Calculated properties

We ran r2SCANh on Mg16HfGe8Si7N32 in Cm and found that its calculated band gap is 3.87 eV.
We ran r²SCAN on Cu3In2 in P-3m1 and found that its density is 8.40 g/cm³, its energy above competing phases is 45 meV/atom, its cohesive energy is 3.30 eV/atom and its states at Fermi level is 0.23 per eV per atom.
We ran r²SCAN on Sr2MnRh4As3 in P-4m2 and found that its resistivity times mean free path along worst axis is 96.9 ×10⁻¹⁶ Ω m².
We ran r²SCAN on Sc3RhZn8 in R3m and found that its electrons per atom (filled shells, Sc 3d) is 2.2, its band centre from the Fermi level (filled shells, Sc 3d) is -1.72 eV, its electrons per atom (filled shells, Rh 4d) is 8.6, its band centre from the Fermi level (filled shells, Rh 4d) is -2.26 eV, its electrons per atom (filled shells, Zn 3d) is 10 and its band centre from the Fermi level (filled shells, Zn 3d) is -7.65 eV.
Measurements on GeS (orthorhombic layered, Pnma) find a hole mass of 2.44 m_e (along c, 77 K, ARPES). We ran HSE06 with spin-orbit coupling where it matters, averaged at 300 K on GeS in R3m and found that its mean hole mass in HSE06 is 0.47 mₑ.
When Ca3Ga2Sn2SiO12 in I4_1/acd is calculated with r²SCAN, the mean phonon frequency (Ca) is 224 cm-1, the mean phonon frequency (Ga) is 253 cm-1, the mean phonon frequency (Sn) is 215 cm-1, the mean phonon frequency (Si) is 579 cm-1 and the mean phonon frequency (O) is 467 cm-1.
We ran r2SCAN+rVV10 on cubic CoAl2O4(100) deposited on spinel Co3O4(100) and found that its work of separation is 6.03 J/m², its shortest distance across is 1.89 Å and its interface dipole is 0.42 eV.
We ran r2SCAN+U on Fe11TiO16 in Pnnm and found that its net magnetic moment is 0.36 μB per atom.
When CsPrHgSe3 in Cmcm is calculated with HSE06+D3 (remark: 4f moments left out), the net magnetic moment is 0.00 μB per atom.
When chalcocyanite (cupric sulfate) is calculated with r²SCAN, the elastic constant (C11) is 167 GPa, the elastic constant (C12) is 52.9 GPa, the elastic constant (C13) is 67.2 GPa, the elastic constant (C22) is 102 GPa, the elastic constant (C23) is 36.9 GPa and the elastic constant (C33) is 90.2 GPa.
We ran r²SCAN on Mg2Ge3O8 in C2/m and found that its isochoric specific heat at 298 K is 0.575 J/(g K).
We ran r²SCAN on SrMgCu in P-62m and found that its states at the Fermi level is 0.68 per eV per atom.
When CsBe2NpCl8 in R-3 is calculated with r2SCAN+rVV10, the net magnetic moment is 0.33 μB per atom.
We ran r2SCAN+rVV10 on Ca3BiP in Pm-3m and found that its bulk over shear modulus is 1.34, its longitudinal sound speed is 4.62 km/s, its transverse sound speed is 2.83 km/s, its mean sound speed is 3.12 km/s, its Debye temperature is 295 K and its minimum lattice thermal conductivity is 0.58 W/(m K).
When Fd-3m ZrMo2(110) on F-43m CdSe(110) is calculated with r2SCAN+rVV10 (remark: this method failed a lab check: work of separation), the work of separation is 2.35 J/m².
When Ca5YAg6 in Cmmm is calculated with r²SCAN, the permittivity at 633 nm (ε1) is -5.6 and the permittivity at 633 nm (ε2) is 10.
When europium oxysulfate in C2/c is calculated with r²SCAN, the field gradient Vzz (S) is 0.81 ×10²¹ V/m², the field gradient's asymmetry (S) is 0.02, the quadrupole coupling size (S) is 1.35 MHz and the highest NQR line (S) is 0.677 MHz.
When Sc2Mn3Si in P6_3/mmc is calculated with r²SCAN, the log moment slope with log volume is 1.24 and the hydrostatic bulk modulus is 77.6 GPa.
We ran r²SCAN on Ce2NiPdGe4 in Amm2 and found that its quadrupole coupling size (Pd) is 34.3 MHz and its highest NQR line (Pd) is 10.2 MHz.
When Ba3VS5 in Pnma is calculated with r2SCAN+rVV10, the nearest neighbours (V–S) is 2.17 Å and the nearest neighbours (Ba–S) is 3.05 Å.
We ran r2SCAN+rVV10 shifted to the HSE06 gap on BiAlTe3 in P2_1/m and found that its calculated onset above band gap is 0.65 eV, its onset of direct absorption at 10 per μm is 1.87 eV, its direct absorption at 589 nm is 21 per μm and its efficiency of an ideal solar cell 0.5 μm thick by direct absorption is 12.1 %.
When the (0 1 0) face of SrCaLaBiO6 in Pc (terminated by O over O and LaO, from the bulk band edges) is calculated with r²SCAN, the surface electron affinity is 3.42 eV.
When Pb5SiC2 in R3m is calculated with SG4, the volume is 24.5 Å³ per atom.
When ZnMnSi2O6 in C2/c is calculated with r²SCAN, the lowest optical vibration at Γ is 103 cm⁻¹.
When holes in PrAuSn in P63mc is calculated with r2SCAN+SOC (remark: The undoped crystal's own electrons and holes change the coefficient by 10 μV/K or more up to 10²⁰ per cm³ at 300 K, up to 10²⁰ at 600 K and up to 10²⁰ at 900 K, and the second set's often at heavier doping and lower temperature too. Those values, of which some even have their sign reversed, hang on the overlap, and on giving electrons and holes the same relaxation time. r2SCAN can close a real gap. In the DFT code and without spin-orbit coupling, HSE06 gives these bands no gap), the highest power factor over relaxation time (300 K) is 0.85 ×10¹⁰ W/(m K² s), the highest power factor over relaxation time (600 K) is 4.0 ×10¹⁰ W/(m K² s) and the highest power factor over relaxation time (900 K) is 9.0 ×10¹⁰ W/(m K² s).
We ran r²SCAN on the (0 6 1) face of Hf2CuGe4 in Cmcm and found that its work function is 4.58 eV.
When CrMn2Fe in Fm-3m is calculated with r²SCAN, the site moments (Cr) is -2.88 μB, the site moments (Mn) is 3.24 μB and the site moments (Fe) is 0.82 μB.
When the monoclinic BaTi2O5(10-1)/rhombohedral KYS2(10-14) heterointerface is calculated with r2SCAN+rVV10 with HSE06 band edges, the valence offset (film less substrate) is -0.804 eV and the conduction offset (film less substrate) is -0.486 eV.
When Th(AsO4)F in C2/m is calculated with r²SCAN, the r2SCAN gap without the coupling is 5.18 eV.
We ran GGA-PBEsol on V2AgPd5 in I4/mmm (cell parameters taken from V2NiPd5) and found that its net magnetic moment is 0.42 μB per atom.
We ran r²SCAN on K2PtF8 in C2/m and found that its volume is 17.9 Å³ per atom.
We ran r2SCAN+U on TlVW2O8 in P-3m1 and found that its energy above hull is 42 meV/atom and its density is 5.97 g/cm³.